1. ordered Cs0.5K1.5AgAs [Pm]: r2SCAN+rVV10 energy above hull 18 meV/atom, cohesive energy 2.47 eV/atom, density 4.15 g/cm³
2. In2O [Pa-3]: r2SCAN, with a core hole mean O 1s binding energy with a core hole 527.69 eV, range of the O 1s binding energies over the sites 0.00 eV
3. Ni9O10(2-21) surface [P-1], top layer O, then Ni9O8: r2SCAN+U theoretical gap at face 0.32 eV
4. Ca2InPt4Si3 [P-4m2]: r²SCAN nearest neighbours (Pt–Si) 2.34 Å, nearest neighbours (Pt–In) 2.63 Å, nearest neighbours (Ca–Pt) 3.18 Å
5. Sb2Sc [I4/mcm]: MACE-MPA-0 (machine-learned potential) elastic constant C44 28.77 GPa, Poisson's ratio (Hill average) 0.341, longitudinal speed of sound in a polycrystal 4.061 km/s, transverse speed of sound in a polycrystal 1.996 km/s, elastic Debye temperature 227.9 K
6. BiAl(BO3)2 [R-3]: DD-r2SCANH with spin-orbit coupling theoretical band gap 5.54 eV
7. Sr5In5Sn [P-6m2]: r²SCAN colour CIELAB (L*) 81, colour CIELAB (a*) -3, colour CIELAB (b*) 4, colour CIELAB (C*) 5
8. NP2V6 [C2/m]: r²SCAN elastic constant (C44) 139 GPa, elastic constant (C55) 139 GPa, elastic constant (C66) 151 GPa, elastic constant (C15) 6.5 GPa, elastic constant (C25) 8.5 GPa, elastic constant (C35) -9.7 GPa
9. Nb5Se2(001) surface [I4/mmm], top layer Se, then Nb: r2SCAN+rVV10 surface energy 0.27 J/m2
10. Mn3O10Si3 [C2/c]: r2SCAN+U elastic constant (C46) -14.3 GPa
11. GaRh4Zn2Zr(101) surface [P4/mmm], top layer half a plane of Rh, then 2 Zn: r²SCAN work function 4.60 eV
12. S2W [P-6m2]: HSE06 + SOC undoped Seebeck coefficient (900 K) -168 μV/K
13. Mo2S3 [P2_1/m], uniaxial [010] strain of +0.5%: PBEsol volume 16.0 Å³/atom; vs lab value: unstrained Mo2S3 (P21/m): volume 16.48 Å³/atom (diffraction)
14. K2Np3RbS8 [Cm]: r2SCAN+rVV10 energy above hull 119 meV/atom, cohesive energy 4.62 eV/atom, density 4.28 g/cm³, formation energy with spin-orbit coupling -1.622 eV/atom
15. CaCl8Li2Pu [P-1]: r2SCAN+rVV10 electron density of states mass 13 m_e, effective density of conduction states at 300 K 1.2e+21 per cm³, distance to the next conduction band of its spin 0.34 eV, distance to the conduction bottom of the other spin 1.03 eV, hole mass 7.2 m_e, hole density of states mass 4.6 m_e
16. Br8KTlV2 [R-3]: r2SCAN+U+rVV10 volume 33.9 Å³/atom